DFT results

| Compound | Symmetry | System | expt. | Theory | Remark | Result |
|---|---|---|---|---|---|---|
| rhombohedral BaLa2P | R3m | - | - | r2SCAN+rVV10 | - | average atomic basin volume of barium from Bader analysis 51.7 Å^3; average atomic basin volume of lanthanum from Bader analysis 37.2 Å^3; average atomic basin volume of phosphorus from Bader analysis 33.1 Å^3 |
| C20H18 | C2 | - | - | HSE06+D3 | - | shortest C–neighbor distance in the first coordination shell 1.082 angstrom; longest C bond length in the first coordination shell 1.506 angstrom |
| a-Ge33In11Te56 | - | - | - | r2SCAN+rVV10 | a learned potential made the glass; its conductivities tend to be high | Cahill-Pohl minimum thermal conductivity at 300 K 0.29 W/m·K; high-temperature minimum thermal conductivity (Cahill model) 0.30 W/m·K; longitudinal elastic wave speed 2.53 km s⁻¹; transverse sound velocity 1.42 km s⁻¹ |
| SrHf(PO4)2 | C2/m | - | - | r²SCAN | - | isotropic average of the electronic dielectric tensor 2.83 |
| rhombohedral FrBa2Ni2F9 | R3m | - | - | r2SCAN+U | - | formation energy relative to the convex hull 30 meV/atom; calculated density 6.09 g/cc; formation enthalpy with spin-orbit coupling -3.196 eV/atom |
| BaSr23Zr4O32 | Cmmm | pH: 7 | - | a Pourbaix diagram (r2SCAN, with tabulated energies of ions and oxides) | - | Pourbaix decomposition energy at pH 7 and 1.23 V 0.78 eV/atom; mole fraction of constituent elements other than O and H leached or evolved as gas at 1.23 V, pH 7 86 %; Pilling–Bedworth ratio for the O-containing solids formed at pH 7 and 1.23 V 0.1 |
| rhombohedral Gd3YO6 | R-3 | - | - | r²SCAN | - | formation energy relative to the convex hull 15 meV/atom; cohesive energy 7.07 eV/atom; calculated density 7.00 g/cc |
| monoclinic Mg7In2Ga2 | C2/m | - | - | r²SCAN | - | plasma energy ħω_p 5.27 eV; r.m.s. Fermi speed 8.18 ×10⁵ m/s; electrical resistivity times electron MFP 15.5 ×10⁻¹⁶ Ω m²; lowest Drude plasma frequency 4.75 eV; maximum plasma frequency 5.75 eV; product of resistivity and electron mean free path along the most favourable axis 13.5 ×10⁻¹⁶ Ω m² |
| orthorhombic MgZrN2 | Pnma | - | - | r²SCAN | - | one-dimensional rms displacement of Mg atoms at 0 K 0.050 angstrom; one-dimensional rms displacement of Zr atoms at 0 K 0.032 angstrom; one-dimensional rms displacement of N atoms at 0 K 0.053 angstrom |
| Cd3Sc2Ge3O12 garnet | - | - | - | r2SCAN + spin-orbit coupling | - | valence-band spin-splitting energy 0.00 meV; linear-in-k valence-band spin-splitting parameter 0.00 eV Å; CB spin splitting 0.00 meV; linear spin-splitting coefficient of the conduction band 0.00 eV Å |
| GeSi3O8 | P3221 | - | - | G0W0 with spin-orbit coupling | - | theoretical bandgap 8.85 eV |
| orthorhombic Ti4Cr3Mn5 | Amm2 | - | - | r²SCAN | - | ΔEf -0.06 eV/atom |
| film of zircon-type TbAsO4 (100) on trigonal SrMg2N2 (0001) | - | - | - | r2SCAN+rVV10 | - | work of separation W_sep 0.916 J/m²; shortest nearest-neighbour distance across the interface 1.90 angstrom; interface dipole Δ 1.77 eV |
| SrSeO4 | P21/c | - | - | r²SCAN | - | average vibrational frequency of the strontium atoms 126 cm-1; average vibrational frequency of the selenium atoms 340 cm-1; average vibrational frequency of the oxygen atoms 439 cm-1 |
| Se2S | C2 | Se vacancy | - | r2SCAN+rVV10 with HSE06 band edges | From another starting structure this defect rearranged the whole cell, so a lower form exists, its energies are upper limits, and its levels may be wrong | ZPL of the conduction-band-to-defect transition (initial charge state 0) 1.27 eV; reorganization energy for electron capture by the q = 0 defect 0.24 eV; average phonon energy ⟨ħω⟩ for electron trapping at a defect of charge 0 11 meV; Huang–Rhys factor S (lower bound, electron capture, q = 0) 21.6; classical energy barrier to non-radiative electron capture by the defect in charge state 0 1.12 eV; emission peak energy for radiative electron capture in charge state 0 1.03 eV |
| monoclinic Fe4Co | C2/m | - | - | r²SCAN | - | 3d orbital population per Fe atom (occupied states) 6.8; occupied Fe 3d band centre relative to EF -2.43 eV; 3d orbital population per Co atom (occupied states) 7.7; occupied Co 3d band centre relative to EF -2.73 eV |
| ZnPo | F-43m | - | volume = 31.39 Å³/atom (diffraction) | r2SCAN+rVV10 | - | cell volume per atom 31.1 Å^3/atom |
| trigonal ordered Hf0.25Ti0.75P | P3m1 | - | - | r²SCAN | - | small-sphere absorption in water over the 400–700 nm range 15 μm²/μm³; small-sphere absorption in water over the 700–1350 nm range 5.0 μm²/μm³ |
| NiCu3 | Pm-3m | - | - | r²SCAN | - | ε2^inter(3 eV) 9.5; ε2^inter(5 eV) 8.2 |
| orthorhombic LaZn2AsN | Cmcm | - | - | r²SCAN | - | reflectance trough wavelength 560 nm; reflectivity at the dip wavelength 37 % |
| amorphous Ni50B40W10 | - | - | - | r²SCAN | a learned potential made the glass | mass density (ρ) 9.367 g/cc; average coordination number Z 11.2; average nearest-neighbor bond length 2.327 angstrom; energy of formation ΔEf -0.109 eV/atom |
| PaMnFeP2 | I-4m2 | - | - | r²SCAN | - | ε2^inter(3 eV) 16; ε2^inter(5 eV) 10 |
| monoclinic CuCrF5 | C2/c | - | - | r2SCAN+U | has imaginary modes | maximum imaginary frequency in the phonon spectrum (given as negative) -56 cm-1; largest phonon frequency in the Brillouin zone 737 cm-1; frequency of the highest longitudinal optical (LO) mode at the Γ point 737 cm-1 |
| film of rhombohedral MgTiO3 (01-12) on hexagonal ZnO (11-20) | - | - | - | r2SCAN+rVV10 | - | work of separation W_sep 2.21 J/m²; shortest nearest-neighbour distance across the interface 1.96 angstrom; interface dipole Δ -0.362 eV |